Calculated properties

As measured, AgGaSe2 (I-42d) has a volume of 24.26 Å³/atom (diffraction). According to PET-OMAD-S (machine-learned potential), AgGaSe2 [P42/m, No. 84] has a volume per atom of 29 Å3/atom.
At the r²SCAN+rVV10 level, C7H7Br2N [P21/c, No. 14] shows an energy above the convex hull of 240 meV atom⁻¹, a cohesive energy per atom of 4.63 eV atom⁻¹ and a theoretical density of 2.23 g/cc.
According to r²SCAN, the (100) surface of MnAl7Nb7WO32 [Pm, No. 6] has a surface energy γ of 1.3 J/m².
According to r²SCAN, Li2BeCl4 [Pnma, No. 62] has a conduction-band effective mass along b of 0.45 m_e, an electron mass parallel to the a-axis of 0.54 m_e and a c-axis electron effective mass of 0.56 m_e.
At the HSE level, N on O's site next to P on Si's site in ZrSiO4 [I41/amd] shows a pair binding energy for N_O^1+ + P_Si^1+ ⇌ (N_O-P_Si)^2+ (isolated defects minus complex) of -0.19 eV, a pair binding energy for N_O^0 + P_Si^1+ ⇌ (N_O-P_Si)^1+ (isolated defects minus complex) of 0.21 eV, a pair binding energy for N_O^1- + P_Si^1+ ⇌ (N_O-P_Si)^0 (isolated defects minus complex) of 1.00 eV and a pair binding energy for N_O^1- + P_Si^1- ⇌ (N_O-P_Si)^2- (isolated defects minus complex) of 0.19 eV.
At the r²SCAN with HSE06 band edges level, H_O in m-ZrO2 (Wyckoff 4e, x = 0.43, y = 0.17, z = 0.66) shows a transition level ε(1+/0) measured from the VBM of 4.61 eV and a transition level ε(1+/0) measured down from the CBM of 0.59 eV.
According to GGA-PBEsol, RbMg4Sb3 [P4/mmm, No. 123] (remark: doubtful) has a mean clamped-ion dielectric constant of 9.207 and a n_avg (long-wavelength limit, mean over directions) of 3.034.
According to GGA-PBEsol, HoOF [R-3m] has a volume per atom of 13 Å3/atom.
According to r²SCAN, MgBeSn2P4 [I-4] has a phonon free energy at 50 K of 49 meV atom⁻¹, a phonon free energy at 100 K of 46 meV atom⁻¹, a phonon free energy at 200 K of 33 meV atom⁻¹, a phonon free energy at 298 K of 12 meV atom⁻¹, a phonon free energy at 600 K of -95 meV atom⁻¹ and a phonon free energy at 1000 K of -293 meV atom⁻¹.
At the r²SCAN level, Sc3SbPO [P21/m, No. 11] shows a ΔEf of -1.9 eV atom⁻¹.
At the r²SCAN level, Ba5RhPd [C2/c] shows a DOS at EF of 0.68 per eV per atom.
According to r²SCAN+U, Mn3(AsO4)2 [P21/c, No. 14] (300 K) has a 50% quantile of the κL-weighted phonon frequency distribution of 61 cm⁻¹ and a 90% quantile of the κL-weighted phonon frequency distribution of 238 cm⁻¹.
At the r²SCAN level, CaMg2Au4Al [R-3m, No. 166] shows an avg. Bader vol. (Ca) of 13.8 Å3, an avg. Bader vol. (Mg) of 6.2 Å3, an avg. Bader vol. (Au) of 30.0 Å3 and an avg. Bader vol. (Al) of 7.6 Å3.
According to r²SCAN, the (11-20) surface of TiS [P-6m2, No. 187] has an E_vac − EF of 3.6 eV.
According to r²SCAN, Bi2OF4 [C2/c, No. 15] has an ε∞ (r2SCAN) of 3.87.
At the PET-MAD-S 1.6+D3(BJ) (machine-learned potential) level, ordered Zn0.5Cd0.5SnPAs [C2, No. 5] shows a volume per atom of 25 Å3/atom.